First-principles data

B3LYP predicts that PdPb2 (I4/mcm) has an energy of formation of -0.27 eV per atom.

r²SCAN+rVV10 predicts that BiMgAuTe3 (P21/m) has an energy of formation of -0.37 eV per atom.

HSE06 hybrid DFT gives InSb<sub>2</sub>S<sub>4</sub>Cl (C2/m, monoclinic) an energy of formation of -0.51 eV per atom.

GGA-PBEsol gives Hf2NbGe2 (P4/mbm) an energy of formation of -0.75 eV per atom.

GGA-PBEsol gives Mg<sub>4</sub>SnTe<sub>5</sub> (I4/mmm, tetragonal) an energy of formation of -0.70 eV per atom.

r2SCAN meta-GGA predicts that Ga8As7P (F-43m) has an energy of formation of -0.46 eV per atom.

GGA-PBEsol gives HfS<sub>3</sub> (P2<sub>1</sub>/m, monoclinic) (remark: doubtful: it includes the strain energy of another functional's geometry) an energy of formation of -1.33 eV per atom.

r²SCANh predicts that GdIn<sub>31</sub>O<sub>48</sub> (R-3, rhombohedral) has an energy of formation of -1.91 eV per atom.

DFT-LDA predicts that AgAuCuPSe<sub>4</sub> (I-4, tetragonal) has an energy of formation of -0.02 eV per atom.

r²SCAN+U gives ZnMnSn<sub>2</sub>O<sub>6</sub> (R3, rhombohedral) an energy of formation of -1.89 eV per atom.

r2SCAN meta-GGA gives Hf<sub>2</sub>Se<sub>3</sub>Te (Cm, monoclinic) (remark: doubtful: it includes the strain energy of another functional's geometry) an energy of formation of -1.40 eV per atom.

PET-MAD-S 1.6 (machine-learned potential) predicts that Ba<sub>2</sub>Au<sub>2</sub>GaSn (P2<sub>1</sub>/c, monoclinic) (2:2 superlattice) has an energy of formation of -0.72 eV per atom.

r²SCAN+rVV10 gives C<sub>5</sub>H<sub>5</sub>ClCuN<sub>3</sub>O<sub>2</sub> (P2<sub>1</sub>/c, monoclinic) an energy of formation of -0.19 eV per atom.

GGA-PBEsol gives Zr<sub>2</sub>In (Cmcm, orthorhombic) an energy of formation of -0.28 eV per atom.

r2SCAN meta-GGA gives Ag<sub>9</sub>Al<sub>5</sub>Si (R3, rhombohedral) an energy of formation of 0.05 eV per atom.

r2SCAN meta-GGA gives Sc<sub>3</sub>Mg<sub>3</sub>Co (Fd-3m, cubic) an energy of formation of -0.03 eV per atom.

r²SCAN+SOC predicts that Sr2La2NaLiS2Se4 (Amm2) (remark: doubtful: it includes the strain energy of another functional's geometry) has an energy of formation of -2.07 eV per atom.

r2SCAN meta-GGA gives YNiGa<sub>4</sub> (Cmcm, orthorhombic) an energy of formation of -0.56 eV per atom.

r²SCAN+U predicts that FeInF<sub>5</sub> (Immm, orthorhombic) has an energy of formation of -2.61 eV per atom.

GGA-PBEsol predicts that Lu<sub>2</sub>CuAl<sub>3</sub> (Cm, monoclinic) has an energy of formation of -0.43 eV per atom.

r²SCAN+rVV10 gives Rb<sub>5</sub>TlI<sub>6</sub> (C2/m, monoclinic) an energy of formation of -1.54 eV per atom.

SevenNet-0 (machine-learned potential) predicts that IrNiCuAl<sub>2</sub>Ga (I4mm, tetragonal) (remark: doubtful: it relaxed to a cell whose proportions differ from the given one's by over 8%) has an energy of formation of -0.49 eV per atom.

DFT-LDA predicts that HgZn<sub>3</sub>SSe<sub>3</sub> (Cm, monoclinic) (remark: doubtful: it includes the strain energy of another functional's geometry) has an energy of formation of -0.50 eV per atom.

Experiment gives B4C (R-3m) a formation enthalpy of -17.1 kcal/mol (298 K). BEEF-vdW, with its ensemble's spread gives B<sub>4</sub>C (Cm, monoclinic) an energy of formation of -0.11 eV per atom.

r2SCAN meta-GGA predicts that LaAu<sub>2</sub>Al<sub>3</sub> (C2/m, monoclinic) has an energy of formation of -0.72 eV per atom.

Experimentally, PdGa (P213) has a formation enthalpy of -143.2 kJ/mol (powder, direct synthesis calorimetry). revPBE predicts that FeSi-type PdGa has an energy of formation of -0.63 eV per atom.

r2SCAN meta-GGA gives a random alloy of Zn0.125Mg0.875GeO3 (R-3) an energy of formation of -2.27 eV per atom.

When Ga2O3 (β, monoclinic, C2/m) is measured, the formation enthalpy is -1089.1 kJ/mol, or -2.2576 eV/atom. r2SCAN meta-GGA gives Ga<sub>2</sub>O<sub>3</sub> (Cc, monoclinic) an energy of formation of -1.92 eV per atom.

MACE-MPA-0 (machine-learned potential) predicts that Zr<sub>2</sub>Fe<sub>2</sub>In (P4/mbm, tetragonal) has an energy of formation of -0.20 eV per atom.

r2SCAN meta-GGA gives Rb<sub>2</sub>NaAu<sub>7</sub> (Cmmm, orthorhombic) an energy of formation of -0.28 eV per atom.

r²SCAN+rVV10 gives rock-salt MgPo an energy of formation of -0.70 eV per atom.

GGA-PBEsol predicts that CuAg (Fd-3m) has an energy of formation of 0.13 eV per atom.